According to HSE06, VBe2CsCl8 (No. 148) has a calculated lowest direct bandgap of 2.77 eV.
At the HSE06 level, CeLi2N2 (No. 164) shows a calculated lowest direct bandgap of 2.84 eV, a calculated Eg (with SOC) of 2.74 eV, a ρ_calc of 5.13 g/cc and a decomposition energy ΔEd (compound minus competing phases) of -153 meV atom⁻¹.
According to HSE06, NaMn(SCN)3·3H2O (No. 147) has a calculated lowest direct bandgap of 4.38 eV.
At the r2SCAN+U level, NpTlNa2Br6 (No. 146) shows a calculated lowest direct bandgap of 2.85 eV and a calculated Eg (with SOC) of 2.79 eV.
According to HSE06, Ni2CaRb3F9 (No. 164) has a calculated lowest direct bandgap of 6.51 eV.
According to HSE06, InLaPo2 (No. 38) has a calculated lowest direct bandgap of 0.39 eV, a calculated Eg (with SOC) of 0.21 eV and a calculated smallest same-k valence-to-conduction gap with SOC of 0.25 eV.
According to HSE06, NaRb3Cs2Cl6 (No. 12) has a calculated lowest direct bandgap of 6.15 eV and a calculated Eg (with SOC) of 6.11 eV.
At the HSE06 level, ordered ZnTe0.75Se0.25 (No. 215) shows a calculated lowest direct bandgap of 2.09 eV and a calculated Eg (with SOC) of 1.81 eV.
According to HSE06, K3MnCl5 (I4/mcm) has a calculated lowest direct bandgap of 5.70 eV.
According to r2SCAN+U, Np2Rb3O5F2 (No. 65) has a calculated lowest direct bandgap of 1.89 eV and a calculated Eg (with SOC) of 1.59 eV.
According to HSE06, Mo2AlBi3O12 (No. 15) has a calculated lowest direct bandgap of 3.83 eV, a calculated Eg (with SOC) of 3.65 eV and a calculated smallest same-k valence-to-conduction gap with SOC of 3.69 eV.
At the HSE06 level, C16H12CoN2O4 (No. 9) shows a calculated lowest direct bandgap of 2.99 eV.
According to HSE06, hexagonal MnLuO3 (No. 185) has a calculated lowest direct bandgap of 2.68 eV. Measurements on MnLuO3 (P63cm) find a smallest direct gap of 1.5 eV (film, direct Tauc plot).
At the HSE06 level, C14H24AuKN2O6S2 (No. 2) shows a calculated lowest direct bandgap of 4.81 eV, a calculated Eg (with SOC) of 4.74 eV and a calculated smallest same-k valence-to-conduction gap with SOC of 4.77 eV.
At the HSE06 level, VPu6O12 (No. 148) shows a calculated lowest direct bandgap of 0.36 eV.
At the HSE06 level, Ir3Ta2MgSb3 (No. 9) shows a calculated lowest direct bandgap of 1.55 eV, a calculated Eg (with SOC) of 1.41 eV and a calculated smallest same-k valence-to-conduction gap with SOC of 1.51 eV.